When Ag16BiMg7O32 in I-4, no. 82 is calculated with DFT-PBEsol, the atomic volume is 12 Å³/atom.
We ran DFT-r2SCAN on LaY2Ir in Pnma, no. 62 and found that its atomic volume is 29 Å³/atom.
We ran DFT-PBEsol on AlB3Sb4 in R3m and found that its atomic volume is 20 Å³/atom.
We ran r²SCAN+rVV10 on TlAlI4 in P2_1/c, no. 14 and found that its atomic volume is 41 Å³/atom.
When BaCoGa in P2_1/m, no. 11 is calculated with r²SCAN+rVV10, the atomic volume is 29 Å³/atom.
When LuZrBi in P4/nmm, no. 129 is calculated with DFT-r2SCAN, the atomic volume is 26 Å³/atom.
When ZnMo2O5 in Cm, no. 8 is calculated with DFT-r2SCAN, the atomic volume is 11 Å³/atom.
When CsAcTe2 in P6_3/mmc, no. 194 is calculated with SCAN+rVV10, the atomic volume is 46 Å³/atom.
When Cd5OS4 in I-4m2, no. 119 is calculated with DFT-HSE06, the atomic volume is 23 Å³/atom.
When Cs3AsS4 in I-43m, no. 217 is calculated with DFT-r2SCAN, the atomic volume is 37 Å³/atom.
When CaZrN2 in R-3m, no. 166 (12 GPa) is calculated with TM, the atomic volume is 12 Å³/atom.
When Si5Ge6C in P3m1, no. 156 (under uniaxial strain of -1.5% in the [0001] direction) is calculated with DFT-PBEsol, the atomic volume is 20 Å³/atom.
When Zn2Pb2SnSe5 in I4/mmm, no. 139 (4 GPa) is calculated with PET-OMAD-S (machine-learned potential), the atomic volume is 22 Å³/atom.
We ran PET-OMat-S+D3(BJ) (machine-learned potential) on SbSeI in P6_3mc, no. 186 and found that its atomic volume is 32 Å³/atom. Experiment gives SbSeI (Pnma) a volume of 31.15 Å³/atom (diffraction).
We ran DFT-r2SCAN on NbRh2Pd2 in Cmcm, no. 63 and found that its atomic volume is 15 Å³/atom.
When ordered Ge0.25Si0.75 in Pmmn, no. 59 ((001) in-plane biaxial strain of +1.5%) is calculated with DFT-PBEsol, the atomic volume is 21 Å³/atom.